Y4N2STe2 (space group C2/m); PET-MAD-S 1.6 (machine-learned potential); bulk modulus 62 GPa
CaHf4N5 (space group R-3m); r2SCAN; bulk modulus 235 GPa
C21H19N3O4 (space group P1); r2SCAN+rVV10; bulk modulus 13 GPa
TlGa13Te20 (space group R3); r2SCAN+rVV10; bulk modulus 26 GPa
BaGa2GeS6 (space group P1); r2SCAN; bulk modulus 35 GPa
Ca6CuZn (space group I4/mmm); r2SCAN; bulk modulus 24 GPa
CaRuCuSi2 (space group C2); MACE-MPA-0 (machine-learned potential); bulk modulus 97 GPa
LaVN3 (space group P1); r2SCAN; bulk modulus 130 GPa
TmTe2 (space group P4/nmm); r2SCAN+rVV10; bulk modulus 68 GPa
MnPd5Sn (space group P4/mmm); r2SCAN; bulk modulus 144 GPa
ZnMn2S4 (space group Fd-3m); r2SCAN; bulk modulus 83 GPa
Nb2W5 (space group R-3m); PET-MAD-S 1.6 (machine-learned potential); bulk modulus 197 GPa
SrTm2S4 (space group Pnma); r2SCAN; bulk modulus 69 GPa
MnRhO4 (space group I41md); r2SCAN+U; bulk modulus 241 GPa
TlPt2S3 (space group P-3m1); r2SCAN; bulk modulus 35 GPa
YScPt2 (space group P21/m); r2SCAN; bulk modulus 113 GPa
AgCd2GaTe4 (space group I-42m); r2SCAN+rVV10; bulk modulus 46 GPa
SnSiSe4 (space group I-4); PET-OMat-S (machine-learned potential); bulk modulus 12 GPa
CuHfTiS4 (space group Imma); r2SCAN; bulk modulus 90 GPa
SrAgGaF6 (space group P-31c); r2SCAN; bulk modulus 48 GPa
Ba8Sr2Zn (space group Immm); r2SCAN; bulk modulus 10 GPa
CsCu7Sn8 (space group P-3m1); LDA; bulk modulus 67 GPa
Nb8Re (space group I4/mmm); MACE-MPA-0 (machine-learned potential); bulk modulus 201 GPa
BaSrHf2O6 (space group R3); PBEsol; bulk modulus 117 GPa
Bi2In3S7 (space group Cmc21); r2SCAN+rVV10; bulk modulus 60 GPa
Ir2CoSi (space group Cmcm); r2SCAN; bulk modulus 251 GPa
Sr2Pa(SH)S4 (space group Cmc21); r2SCAN; bulk modulus 40 GPa
Cr2AlB2 (space group Cmmm); r2SCAN; bulk modulus 207 GPa
BaAl2PtAu (space group I4mm); PBEsol; bulk modulus 72 GPa
zinc-blende CdS; PBEsol0; bulk modulus 67 GPa [experiment: CdS (P63mc): bulk modulus 60.7 GPa]
CsCl-type NH4Cl (space group P-43m); optB86b-vdW; bulk modulus 27 GPa [experiment: NH4Cl (solid, Pm-3m): bulk modulus 17 GPa (single crystal, 250 K, single-crystal elastic constants)]
YRh6Ge3Si (space group P-6m2); r2SCAN; bulk modulus 204 GPa